First-principles data

We ran PBEsol on the tantalum vanadium tungsten carbide TaVWC2 (No. 160) (on the lattice of HfVWC2) and found that its electrical resistivity at 300 K is 47 uOhm cm. We ran r2SCAN on γ-CuTi-type ZrAg and found that its electrical resistivity at 300 K is 16 uOhm cm. When the calcium palladium arsenide CaPd2As2 (No. 139) is calculated with r2SCAN, the electrical resistivity at 300 K is 27 uOhm cm. When AlB2-type NbB2 (P6/mmm) (-1% uniaxial strain along [11-20]) is calculated with PBEsol, the electrical resistivity at 300 K is 8 uOhm cm. In the lab, unstrained NbB2 (P6/mmm) shows a resistivity of 12 μΩ cm (295 K, handbook value). When rock-salt titanium nitride (at 3 GPa) is calculated with PBEsol, the electrical resistivity at 300 K is 14 uOhm cm. In the lab, TiN (rock-salt, Fm-3m) at ambient pressure shows a resistivity of 25 μΩ cm. We ran PBEsol on titanium (No. 225) (-0.8% biaxial strain in the (111) plane) and found that its electrical resistivity at 300 K is 36 uOhm cm. As measured, unstrained Ti (α hcp, P63/mmc) has a resistivity of 42 μΩ cm. When B2 YAu (No. 221) is calculated with PBEsol (remark: doubtful), the electrical resistivity at 300 K is 29 uOhm cm. When WC-type niobium nitride (No. 187) (+2% uniaxial strain along [11-20]) is calculated with PBEsol (remark: doubtful), the electrical resistivity at 300 K is 30 uOhm cm. Experiment gives unstrained NbN (phase not stated) a resistivity of 78 μΩ cm. When the thorium nickel silicide ThNi2Si2 (No. 139) is calculated with r2SCAN, the electrical resistivity at 300 K is 18 uOhm cm. When the ytterbium zinc aluminum hydride YbZnAlH (No. 129) is calculated with PBEsol, the electrical resistivity at 300 K is 13 uOhm cm. We ran PBEsol on Ta2RuPt (I4/mmm) and found that its electrical resistivity at 300 K is 16 uOhm cm. We ran r2SCAN on AuIn2 (Fm-3m) and found that its electrical resistivity at 300 K is 8 uOhm cm. Measurements on AuIn2 (Fm-3m) find a resistivity of 6.3 μΩ cm (273 K). We ran r2SCAN on B2 LuAu (Pm-3m) (+3% biaxial strain in the (001) plane, other dimensions held) and found that its electrical resistivity at 300 K is 24 uOhm cm. When Pd (Fm-3m) (+3.38% shear strain between [110] and [001]) is calculated with r2SCAN, the electrical resistivity at 300 K is 9 uOhm cm. In experiments on unstrained Pd (Fm-3m), the resistivity is 10.54 μΩ cm (polycrystal, 293 K, handbook value). We ran PBEsol on AlB2-type scandium diboride and found that its electrical resistivity at 300 K is 8 uOhm cm. In the lab, it shows a resistivity of 55 μΩ cm (293 K, approximate, read from a figure). When L12 zirconium trialuminide is calculated with r2SCAN, the electrical resistivity at 300 K is 10 uOhm cm. Experiment gives ZrAl3 (I4/mmm) a resistivity of 17 μΩ cm (293 K). We ran r2SCAN on tetragonal titanium hydride (at 2.5 GPa) and found that its electrical resistivity at 300 K is 21 uOhm cm. Experimentally, TiH2 (Fm-3m) at ambient pressure has a resistivity of 71 μΩ cm (polycrystal, 298 K, AC impedance at 10 Hz). We ran r2SCAN on La3TlN (Pm-3m) and found that its electrical resistivity at 300 K is 42 uOhm cm. When ScZrTcPt (F-43m) is calculated with r2SCAN, the electrical resistivity at 300 K is 11 uOhm cm. We ran r2SCAN on the molybdenum technetium germanide MoTc2Ge (No. 225) and found that its electrical resistivity at 300 K is 43 uOhm cm. We ran r2SCAN on the Li-Ga compound Li3Ga2 (No. 166) and found that its electrical resistivity at 300 K is 12 uOhm cm. When the lanthanum ruthenium silicide LaRu2Si2 (No. 139) is calculated with PBEsol, the electrical resistivity at 300 K is 15 uOhm cm. We ran r2SCAN on the Rh-Zn-Al compound Rh2ZnAl (No. 225) and found that its electrical resistivity at 300 K is 3 uOhm cm. When D022 TiAl3 (I4/mmm) is calculated with PBEsol, the electrical resistivity at 300 K is 10 uOhm cm. In the lab, TiAl3 (I4/mmm) shows a resistivity of 20 μΩ cm (film, approximate value). We ran r2SCAN on the V-Pt compound V7Pt (No. 200) and found that its electrical resistivity at 300 K is 57 uOhm cm. We ran r2SCAN on TiVCN (P3m1) and found that its electrical resistivity at 300 K is 29 uOhm cm. When the strontium lanthanum telluride SrLaTe2 (No. 129) is calculated with PBEsol, the electrical resistivity at 300 K is 52 uOhm cm. When the Ca-Rh-Pt-Cd compound Ca3RhPt2Cd3 (No. 189) is calculated with r2SCAN, the electrical resistivity at 300 K is 16 uOhm cm. When α-tungsten carbide (+3% biaxial strain in the (0001) plane, other dimensions held) is calculated with r2SCAN, the electrical resistivity at 300 K is 17 uOhm cm. Experimentally, unstrained WC (δ-WC, hexagonal, P-6m2) has a resistivity of 20 μΩ cm. When WIr2Cu (P4/mmm) (on the lattice of WIr2Al) is calculated with PBEsol, the electrical resistivity at 300 K is 14 uOhm cm. We ran r2SCAN on NiAs-type SnCu (No. 194) and found that its electrical resistivity at 300 K is 6 uOhm cm. When the Ba-Ag compound BaAg2 (No. 191) is calculated with r2SCAN, the electrical resistivity at 300 K is 14 uOhm cm.